DFT results

CrSeI (#131); HSE06; calculated band gap 0.59 eV
Li3AlGe (#160); r2SCAN; calculated band gap 0.00 eV
cubic aluminum arsenide, (111) in-plane biaxial strain of +1.6%; HSE03; calculated band gap 1.84 eV; vs measured: unstrained AlAs (F-43m): band gap 2.16 eV
NaY2CoO6 (#14); PBE; calculated band gap 0.00 eV
antifluorite potassium sulfide, +2% axial strain in the [111] direction; PBEsol; calculated band gap 2.30 eV
raspite (lead tungstate); DD-r2SCANH with spin-orbit coupling; calculated band gap 4.43 eV; vs measured: optical gap 3.75 eV (6 K, exciton band from reflectance with Kramers-Kronig analysis)
Mo2Al3Si (#5); r2SCAN; calculated band gap 0.00 eV
GdCrF6 (#225); PBE; calculated band gap 1.97 eV
ordered Zr0.25Ti0.75O2 (#115), (110) biaxial strain, ε_∥ = -3.6%, ε_⊥ = 0; GW (G0W0 from PBEsol); calculated band gap 3.72 eV
NaSrCoH4 (#119); HSE06; calculated band gap 0.57 eV
sphalerite-type cadmium telluride; PBE+D3(BJ); calculated band gap 0.84 eV; vs measured: band gap 1.59 eV (single crystal, 0 K, band-edge photoluminescence)
K2Zr3O7 (P21/m); HSE06; calculated band gap 5.99 eV
BiAu2InO4 (#15); HSE06; calculated band gap 2.40 eV
LiFeO2 (lithium iron(III) oxide) (#113); r2SCAN+U; calculated band gap 1.92 eV
wurtzite ZnO (P63mc); GW (G0W0 from PBEsol); calculated band gap 2.05 eV; vs measured: band gap 3.3 eV (298 K)
BiF3 (bismuth trifluoride) (#194); r2SCAN; calculated band gap 5.87 eV